Values from experiment

C11H6Cl2FN (P-1, 42 atoms per cell, 296 K, diffraction) by measurement -> unit cell volume 507.2 Å³
Cr2O3 (hexagonal, R-3c, hexagonal axes, Z = 6) by measurement -> unit cell volume 288.7 Å³
Cs2ZrCl6 (Fm-3m, 36 atoms per cell, 295 K, XRD) by measurement -> unit cell volume 1127 Å³
La (β, fcc, Fm-3m, 4 atoms per cell, 298 K) by measurement -> unit cell volume 149.5 Å³
SmMo6S8 (rhombohedral, R-3, Z = 3, hexagonal axes) by measurement -> unit cell volume 813.6 Å³
Ge (cubic, Fd-3m, 8 atoms per cell) by measurement -> unit cell volume 180 Å³
TlH6N3O12 (R-3, hexagonal axes, 132 atoms per cell, diffraction) by measurement -> unit cell volume 1318 Å³
C13H8Cl2O (C2/c, Z = 4, 164 K, diffraction) by measurement -> unit cell volume 1092 Å³
Ba2F2Fe2OSe2 (I4/mmm, Z = 2, 293 K, X-ray diffraction) by measurement -> unit cell volume 343.5 Å³
Mn2P (C22 (Fe2P type), P-62m, 9 atoms per cell) by measurement -> unit cell volume 110.1 Å³
Au (fcc, Fm-3m, 4 atoms per cell, 298 K, X-ray diffraction) by measurement -> unit cell volume 67.85 Å³
CsAl(NH2)4 (tetragonal, P4/n, Z = 2) by measurement -> unit cell volume 308.7 Å³
CsIn3 (I-4m2, Z = 6, diffraction) by measurement -> unit cell volume 834.4 Å³
Ga9Tl3O2S13 (P-6, 27 atoms per cell) by measurement -> unit cell volume 593 Å³
NaReO4 (scheelite type, I41/a, 24 atoms per cell) by measurement -> unit cell volume 336.7 Å³
Ti6Co16Si7 (Th6Mn23 type (G phase), Fm-3m, 116 atoms per cell) by measurement -> unit cell volume 1417 Å³